First-principles data

orthorhombic Hf₂ZrNi₂Pd₂As₄ [Fmm2] was studied in GGA-PBEsol, where its formation energy equals -0.70 eV per atom.

Within r²SCAN, monoclinic Sr₂PtCu [P2₁/m] is found to have a Vzz(Cu) of 4.41 ×10²¹ V/m², a η of the EFG at Cu of 0.98, a magnitude of CQ(Cu) of 23.5 MHz and a Cu NQR frequency ν_NQR (highest line) of 13.5 MHz.

trigonal BiAlTeO₆ [P-31c] (600 K) was studied in r²SCAN, where its median mean free path of heat-carrying phonons equals 8.4 nm, its v_median of heat-carrying phonons equals 2.4 km/s and its median phonon scattering time for heat-carrying modes equals 4.2 ps.

Within r²SCAN, tetragonal Hf₂Fe₂CoIrAl₂ [P-4m2] is found to have a net spin moment of 0.00 μ_B/atom.

Within rVV10, Ca3Bi2Se6 [R-3m] is found to have an elastic constant C13 of 26.91 GPa, an elastic constant C33 of 57.47 GPa, an elastic constant C44 of 28.74 GPa and a ν (Hill average) of 0.246.

Within r2SCAN+SOC, Pd6AlSb [Amm2] (remark: doubtful: it includes the strain energy of another functional's geometry) is found to have a formation energy of -0.51 eV per atom.

monoclinic La₃YPd₄O₁₀ [Pm] was studied in GGA-PBEsol, where its average high-frequency dielectric constant equals 7.496 and its long-wavelength index of refraction (isotropic average) equals 2.738.

orthorhombic V₁₂Au₃Ge [Pmmm] was studied in r²SCAN, where its calculated band-gap energy (incl. SOC) equals 0.00 eV.

Within HSE06+D3(BJ), rhombohedral SrHgAsI [R-3m] is found to have a formation energy of -1.16 eV per atom.

Within r²SCAN, trigonal BaSiTeO₆ [P312] is found to have a modulus of rigidity (G) of 56 GPa and a Young's modulus of elasticity of 145 GPa.

Within HSE, the (1 0 1) tetragonal CoIn₂ surface [I4/mcm] (4.2-Å-thick slab) is found to have an E_vac − E_VBM of 4.14 eV.

YPd4Ag [F-43m] was studied in r²SCAN, where its n(Y 4d) per atom summed over filled states equals 1.9, its Y 4d-band center vs. EF (occupied states) equals -2.40 eV, its n(Pd 4d) per atom summed over filled states equals 9.3, its Pd 4d-band center vs. EF (occupied states) equals -2.73 eV, its n(Ag 4d) per atom summed over filled states equals 9.8 and its Ag 4d-band center vs. EF (occupied states) equals -4.23 eV.

Within HSE06+BSE, rhombohedral BSiPN₄ [R3] is found to have a binding energy of the lowest zero-momentum exciton of 0.853 eV, an energy of the first bright exciton of 5.234 eV and a BSE refractive index at 589 nm of 2.024.

rhombohedral Cr₂HfVN₄ [R3m] was studied in HSE (remark: doubtful: it includes the strain energy of another functional's geometry), where its formation energy equals -1.08 eV per atom.

RhAsSe [P213] was studied in HSE06 + SOC, where its undoped Seebeck coefficient at 900 K in the density-of-states scattering model equals 611 uV/K.

Within r2SCANh, α-Ce₃Al is found to have a formation energy of -0.35 eV per atom. In experiments on it, the formation enthalpy is -0.2798 eV/atom (powder, 300 K, direct isoperibol calorimetry).